Computed values

Sc4Ta2Sn3C3 (C2/c, No. 15); r²SCAN; density of states at the Fermi energy: 0.35 per eV per atom
Nb5Pb (Cmmm, No. 65); AM05; density of states N(E) averaged over approximately EF ± 0.2 eV: 0.861 states/eV per atom
CdBeS2 (Pmc2_1, No. 26), mobile electrons; r2SCAN + SOC; Seebeck coefficient at room temperature and a carrier concentration of 1e+18 cm⁻³: -324 μV/K; Seebeck coefficient at room temperature and a carrier concentration of 1e+19 cm⁻³: -144 μV/K; Seebeck coefficient at room temperature and a carrier concentration of 1e+20 cm⁻³: -40 μV/K
Ti4CAs2 (Pbam); r²SCAN; average QTAIM atomic volume of Ti: 10.7 Å3; average QTAIM atomic volume of C: 15.1 Å3; average QTAIM atomic volume of As: 24.7 Å3
Pb7S5Se2 (P-1, No. 2), (100)-oriented surface, 8.2 Å slab; GGA-PBEsol; γ_surf: 0.44 J/m2
CsPuSe2 (R-3m); r2SCAN+rVV10; magnitude of the Pu spin magnetic moment with spin-orbit coupling: 4.66 Bohr magnetons; total spin mag. moment incl. SO coupling: 4.85 μB per formula unit
SnV3O8 (Cm, No. 8); r2SCAN+U; total spin mag. moment incl. SO coupling: 3.00 μB per formula unit
ErPdPb (P-62m, No. 189); r²SCAN; plasma frequency: 3.18 eV; vF,rms: 5.43 ×10⁵ m/s; resistivity–mean free path product (ρλ): 28.1 ×10⁻¹⁶ Ω m²; smallest intraband plasma frequency: 1.77 eV; largest principal plasma frequency: 4.90 eV; product of resistivity and electron mean free path along the most favourable axis: 13.0 ×10⁻¹⁶ Ω m²
BiPaS4 (C2/m); r2SCAN+rVV10; electron effective mass along [001]: 1.6 m_e; effective electron mass in the b direction: 2.1 m_e; electron effective mass m* parallel to the reciprocal axis a*: 25 m_e
BaRaPd2O6 (P3m1, No. 156); HSE; calculated minimum direct energy gap: 3.634 eV; hole conductivity effective mass (directional harmonic mean): 1.818 m_e; G_VRH: 28.06 GPa; E_VRH: 73.72 GPa; elastic tensor component C11: 114.1 GPa; elastic tensor component C12: 40.51 GPa
GaAl2PN2 (P3m1, No. 156); PET-OMAD-S (machine-learned potential); lowest optical phonon frequency at Γ (imaginary shown as negative): 102.0 cm^-1
chalcopyrite CdSiP2; HSE; calculated band gap: 1.98 eV [expt.: band gap 2.2 eV]
As8Te9 (R-3m); HSE06 + SOC; a-axis electrical conductivity per relaxation time σ/τ of the undoped material at room temperature: 4.7 ×10¹⁸ per Ω m s; a-axis electrical conductivity per relaxation time σ/τ of the undoped material at 600 K: 7.0 ×10¹⁸ per Ω m s; a-axis electrical conductivity per relaxation time σ/τ of the undoped material at 900 K: 10 ×10¹⁸ per Ω m s
KLa2NbO6 (C2/m, No. 12); r²SCAN; elastic stiffness C11: 195 GPa; elastic stiffness C12: 50.0 GPa; elastic stiffness C13: 61.0 GPa; elastic stiffness C22: 205 GPa; elastic stiffness C23: 59.7 GPa; elastic stiffness C33: 152 GPa
BAl4As5 (I-4, No. 82); GFN1-xTB (tight binding); cell volume per atom: 19.6 Å3/atom
In4BP4Sb (R3m), at 3 GPa; r²SCAN; lowest optical phonon frequency at Γ (imaginary shown as negative): 21.52 cm^-1